Calculated properties

We ran r2SCAN meta-GGA on LaRhPtSi (lanthanum rhodium platinum silicide) (Cmcm, orthorhombic) and found that its net moment is 0.0 μB/atom.
Experimentally, unstrained MgGeO3 (Pbca) has an optical gap of 5.68 eV (polycrystal, 295 K, diffuse reflectance). We ran HSE06@PBE on magnesium metagermanate (MgGeO3) (C2/m, monoclinic) (biaxially strained by +3% in the (001) plane, cell otherwise fixed) and found that its theoretical smallest direct gap is 4.097 eV.
In the lab, Na2PdC2 (P-3m1) shows a smallest direct gap of 2.09 eV (powder, diffuse reflectance). We ran HSE06 hybrid DFT on Na2PdC2 (Immm) and found that its theoretical least direct gap is 1.89 eV.
When ZrCuGe (zirconium copper germanide) (I4/mmm, tetragonal) is calculated with DFT (PBEsol), the resistivity at 300 K of a square wire 8 nm wide is 30.8 μΩ cm.
When BiCd4O(BO3)3 (Cm) is calculated with r2SCAN meta-GGA, the density is 6.43 g/cm³, the energy above competing phases is 2 meV/atom and the cohesive energy is 4.84 eV/atom.
We ran r2SCAN meta-GGA on LiBC3 (Cmmm, orthorhombic) and found that its energy of formation is -0.2 eV/atom.
When yuanjiangite (AuSn) (external pressure of 2 GPa) is calculated with PBE+D3(BJ), the density of states within about 0.2 eV of the Fermi level is 0.326 states/eV per atom and the mean Fermi velocity is 11.48 10⁵ m/s.
As measured, unstrained ZnSe (F-43m) has a band gap of 2.69 eV (direct). We ran WC on zinc-blende ZnSe (F-43m) (-1% uniaxial strain along [001]) and found that its theoretical band gap is 1.2 eV.
We ran r2SCAN meta-GGA on SrPdAs (strontium palladium arsenide) (P63/mmc, hexagonal) and found that its density is 6.27 g/cm³, its energy above competing phases is 9 meV/atom and its states at Fermi level is 0.62 per eV per atom.
When ordered W0.75Mo0.25 (P4/mmm, tetragonal) is calculated with EAM (force field), the elastic constant C44 is 146.6 GPa, the Poisson's ratio (Hill average) is 0.284, the longitudinal speed of sound in a polycrystal is 5.394 km/s, the transverse speed of sound in a polycrystal is 2.964 km/s and the elastic Debye temperature is 391.3 K.
In experiments on unstrained SiC (3C, F-43m), the smallest direct gap is 6.0 eV (298 K). We ran PBE0 on 3C-silicon carbide (+2% strain applied along the [110] axis) and found that its theoretical smallest direct gap is 6.312 eV.
We ran r2SCAN+rVV10 on Bi2Ge7Te10 (R-3m, rhombohedral) and found that its density is 6.78 g/cm³, its energy above competing phases is 44 meV/atom and its cohesive energy is 3.17 eV/atom.